Laboratory data

formula, source, volume of the unit cell [Å³]
"NaSbF6 (Fm-3m, 32 atoms per cell, diffraction)", lab-measured, 548.1